DFT results

Task: estimate the PBE+D3(BJ) result for an isolated sheet of MoSeTe in P63mc (number of layers: 4).
Answer: cleaving energy 0.7 J m-2

Task: estimate the r2SCAN result for MgAgAs-type HfNiSn (at p = 12 GPa).
Answer: volume 17 Å³/atom
When HfNiSn (F-43m) at ambient pressure is measured, the volume is 18.77 Å³/atom (diffraction).